Calculations on Ba2CrS3 (space group Pnma) with r2SCAN+rVV10 yield a cell volume per atom of 26.7 Å³ per atom.
Calculations on Rh2Al2Bi (space group I4/mmm) with r2SCAN+rVV10 yield a cell volume per atom of 16.7 Å³ per atom.
Calculations on Co2MoAl (space group Fm-3m, #225) with r2SCAN yield a cell volume per atom of 12.6 Å³ per atom.
Calculations on BaMgAg2Si (space group I-4m2, #119) with PBEsol yield a cell volume per atom of 23.0 Å³ per atom.
Calculations on Cs8Zn11GeS16 (space group P1, #1) with r2SCAN yield a cell volume per atom of 26.2 Å³ per atom.
With r2SCAN, we obtain for CsTlCu2Br3Cl (space group P1) a cell volume per atom of 34.1 Å³ per atom.
With r2SCAN, we obtain for Bi2NpO6 (space group Pnnm, #58) a cell volume per atom of 16.9 Å³ per atom.
With r2SCAN, we obtain for Ca3PdGa3Sn2 (space group P-62m, #189) a cell volume per atom of 22.8 Å³ per atom.
With r2SCAN+rVV10, we obtain for CoPd2PtTe6 (space group R-3, #148) (under 1.5 GPa pressure) a cell volume per atom of 22.4 Å³ per atom.
With PBEsol, we obtain for Ba2AgIn2 (space group C2/m, #12) a cell volume per atom of 31.1 Å³ per atom.
Calculations on Ti3NbMn4 (space group Fmmm, #69) with PBEsol yield a cell volume per atom of 13.0 Å³ per atom.
Calculations on corundum-type gallium oxide (uniaxially strained by +4.5% along [1-100]) with r2SCAN yield a cell volume per atom of 9.8 Å³ per atom. In experiments on unstrained Ga2O3 (C2/m), the volume is 10.44 Å³/atom (273 K, diffraction).
Calculations on ordered CaPdRuSi0.5Ge1.5 (space group C2, #5) with PET-OMat-S (machine-learned potential) yield a cell volume per atom of 18.3 Å³ per atom.
With r2SCAN+rVV10, we obtain for CsBaAsSe4 (space group P2_1/m, #11) a cell volume per atom of 33.6 Å³ per atom.
With r2SCAN, we obtain for CuZnGaSe3 (space group Cc) a cell volume per atom of 22.2 Å³ per atom.
With r2SCAN, we obtain for CuIn2GeO6 (space group Ibca, #73) a cell volume per atom of 11.5 Å³ per atom.